Benchmark for barite (BaSO4)

Young's modulus. Experiment gives 57.8 GPa (barite, polycrystal, natural massive barite). Calculations give 30.7 GPa with B3LYP, 51.5 GPa with DFT (LDA), 54 GPa with DFT (r2SCAN), 44.1 GPa with PBE0, 42.8 GPa with hybrid DFT (HSE06), 58.7 GPa with r²SCAN+D3, 48.7 GPa with vdW-DF2, 54.2 GPa with vdW-DF-cx, 61 GPa with r²SCAN+rVV10, 52 GPa with LAK, 49.4 GPa with revPBE+D3, 29.3 GPa with DFT-PBE, 45.3 GPa with BEEF-vdW and 38 GPa with DFT-PBEsol.

Cohesive energy. Measurements give 2929 kJ/mol, or 5.06 eV per atom (298.15 K, enthalpy of atomisation at 298 K). Calculations give 4.83 eV/atom with RPA, on the r²SCAN structure, 5.09 eV/atom with diffusion Monte Carlo, on the r²SCAN structure, 5.3 eV/atom with r²SCAN+rVV10, 5.09 eV/atom with diffusion Monte Carlo on cohesion (with LDA's fixed nodes) and 5.15 eV/atom with DFT (r2SCAN).

Volume. In the lab it is 14.44 Å³/atom (293 K, diffraction) and 14.46 Å³/atom (diffraction). Calculations give 14.31 Å³/atom with r²SCAN+D3(BJ), 15.22 Å³/atom with B3LYP, 14.34 Å³/atom with r²SCAN+D4, 13.57 Å³/atom with DFT (LDA), 14.69 Å³/atom with PBE0, 14.41 Å³/atom with PET-OMATPES (a learned potential that was trained on r²SCAN), at its own relaxed structure and not DFT's, 14.72 Å³/atom with SevenNet-0+D3(BJ) (machine-learned potential), 14.52 Å³/atom with MS2, 14.72 Å³/atom with hybrid DFT (HSE06), 14.32 Å³/atom with vdW-DF3-opt2, 14.11 Å³/atom with HSEsol, 15.08 Å³/atom with DFT-PBE, 14.21 Å³/atom with r²SCAN+rVV10 and 14.25 Å³/atom with DFT-PBEsol.

Lattice thermal conductivity at 300 K. Measurements give 1.31 W/(m K) (thermal conductivity, barite, 293 K). Calculations give 0.8 W/(m K) with Boltzmann equation in r²SCAN.

Density. In the lab it is 4.5 g/cm³ (barite, pure), 4.48 g/cm³ (298 K), 4.499 g/cm³ (293 K) and 4.45 g/cm³ (barite). Calculations give 4.39 g/cm³ with hybrid DFT (HSE06), 4.45 g/cm³ with DFT (r2SCAN), 4.53 g/cm³ with DFT-PBEsol and 4.55 g/cm³ with r²SCAN+rVV10.

Transverse speed of sound. In the lab it is 2.3 km/s (barite). Calculations give 2.13 km/s with DFT (r2SCAN).